Calculated properties

| crystal | space group | case | theory | result | experiment |
|---|---|---|---|---|---|
| HfTaSTe₃ | P3m1, #156 | - | DFT-r2SCAN | electronic DOS in a window of about ±0.2 eV centered on the Fermi energy 0.575 states/eV per atom | - |
| CaNbPd₆ | P4/mmm, #123 | neutral V(Ca), 32-atom supercell | DFT-r2SCAN | average nearest-neighbor outward relaxation at the defect site -0.075 Å; maximum host-atom displacement Δr_max 0.174 Å | - |
| V2MoIn | P4/mmm | - | DFT-r2SCAN | volume per atom 16.0 Å³ per atom | - |
| Mg₁₄FeAlO₁₆ | Pmmm, #47 | - | r²SCAN+U | a-axis hole mass mh,a 2.1 m_e | - |
| C16H12N2 | P21/c | - | r²SCAN+rVV10 | conduction-band density-of-states effective mass 4.3 m_e; 300 K effective density of conduction-band states NC 2.3e+20 cm^-3; energy distance from the lowest conduction band to the next 0.00 eV; mh 8.3 m_e; hole density-of-states effective mass 11 m_e; effective density of states for holes at T = 300 K 8.7e+20 cm^-3 | - |
| ZnB₂O₄ | C2/c, #15 | T/K = 600 | DFT-r2SCAN | a-axis κph within one 100 nm crystallite 3.1 W/(m·K); intragrain lattice thermal conductivity along b for a grain size of 100 nm 4.7 W/(m·K); lattice thermal conductivity along the c axis within a single 100 nm grain 7.4 W/(m·K) | - |
| Sr6ZnAl | I4/mmm | - | DFT-r2SCAN | nearest-neighbour Sr–Al distance 3.42 Å; nearest-neighbour Sr–Zn distance 3.42 Å; smallest strontium–strontium separation d_min 3.74 Å | - |
| monoclinic Ba₂BiTaO₆ | - | - | evGW0@PBEsol | calculated VBM–CBM gap 3.61 eV | Ba2BiTaO6 (R-3): band gap 3.2 eV (film, 40 nm, optical absorption) |
| Mn₃Cr₃O₈ | C2/m, #12 | T/K = 300 | r²SCAN+U | κL 23 W/(m·K); lattice thermal conductivity κ_pure of isotopically pure material 23 W/(m·K); κL at 100 nm grain size 11 W/(m·K); phonon thermal diffusivity 7.9 mm²/s; CV/V 2.85 MJ/(m³ K); anharmonic linewidth/frequency (heat-capacity-weighted, %) 0.82 | - |
| AuSn₂S | R3̄m, #166 | 119Sn Mössbauer parameters | DFT-r2SCAN | Sn isomer shift δ (vs. CaSnO₃ or SnO₂) 2.83 mm/s; QS(Sn) -0.13 mm/s; tin electric field gradient (Vzz) 1.56 ×10²¹ V/m²; tin electric field gradient (EFG) asymmetry parameter 0.00 | - |
| BiScS3 | Pnma | - | DFT-r2SCAN | net magnetization 0.00 Bohr magnetons per atom | - |
| Tl2MnCl5 | Cm | - | r²SCAN+U+rVV10 | manganese site moment 3.71 Bohr magnetons | - |
| β-Si₃N₄ | P6₃/m, #176 | (Hᵢ + C(N)) complex | DFT-r2SCAN | pairing energy ((C(N)–Hᵢ)[+2] from C(N)[+1] + Hᵢ[+1], positive means attraction) -0.84 eV; pairing energy ((C(N)–Hᵢ)[0] from C(N)[-1] + Hᵢ[+1], positive means attraction) 2.21 eV; pairing energy ((C(N)–Hᵢ)[-2] from C(N)[-1] + Hᵢ[-1], positive means attraction) -0.34 eV | - |
| Eu₃GaO₆ | Cmc2₁, #36 | T/K = 600 | DFT-r2SCAN | a-axis lattice thermal conductivity 2.6 W/(m·K); κL along b 2.3 W/(m·K); phonon thermal conductivity parallel to c 3.5 W/(m·K) | - |
| Sr₂InSnSe₅ | Cmc2₁, #36 | - | r²SCAN+rVV10 | nearest-neighbour In–Se distance 2.53 Å; nearest-neighbour Sn–Se distance 2.65 Å; nearest-neighbour Sr–Se distance 3.14 Å | - |
| Ti₄Co₇Ge₄ | Fd3̄m, #227 | - | DFT-r2SCAN | bulk elastic modulus 185 GPa | - |